* κ-NiMo4Zr9: r²SCAN (ρλ)_max (worst transport axis) 29.3 ×10⁻¹⁶ Ω m²
* potassium lead chloride (KPb2Cl5) (P21/c, #14): PBE (remark: it relaxed far from the starting structure) B0 16 GPa
* aluminum nitride (AlN), Be–Hf complex (BeAl–HfAl): HSE06 binding energy of the complex (energy released on pairing) for p-type limit, EF = Ev 0.19 eV, binding energy of the complex (energy released on pairing) for EF = Ev + Eg/2 0.74 eV, binding energy of the complex (energy released on pairing) for n-type limit, EF = Ec 0.16 eV, binding energy of the complex (energy released on pairing) for neutral pair from neutral constituents 4.67 eV
* In4MgP4Te (Imm2, #44): DD-r²SCANH with spin-orbit coupling computed Eg 1.7 eV
* Sr3SiO (Imma, #74): r²SCAN+rVV10 electron effective mass mn* (density of states) 0.31 m_e, effective density of states for electrons at room temperature 4.3e+18 per cm³, gap to the next-higher conduction band 0.00 eV, mh* 0.20 m_e, hole density-of-states effective mass 0.24 m_e, valence band effective density of states Nv at room temperature 3e+18 per cm³
* CuCr2S4 (Fd-3m), started as Fd-3m: PBEsol volume per atom 16 A^3/atom; vs experiment: volume 16.86 Å³/atom (diffraction)
* NiZr3Sc3Te2 (P-62m, #189): r²SCAN magnetic moment per atom 0.0 μ_B/atom
* SnPt2S3 (Pnma, #62), temperature: 300: Boltzmann equation in PET-MAD, on a structure that the potential relaxed and DFT didn't off-diagonal fraction κOD/κL at room temperature (phonon Boltzmann transport, MLFF) 0.81 %, Γ_4ph/Γ_total of heat-carrying modes (300 K, BTE, ML potential) 3.2 %, mean free path above which phonons carry half of the heat at room temperature (Boltzmann transport, machine-learned potential) 70.4 nm, lattice thermal conductivity κa at room temperature (Boltzmann transport, ML potential) 5.88 W/m-K, phononic thermal conductivity κph parallel to the crystallographic b axis at room temperature from the BTE with a machine learning potential (MLP) 16.26 W/m-K, phonon thermal conductivity along the c axis at room temperature from the BTE with an ML potential 6.71 W/m-K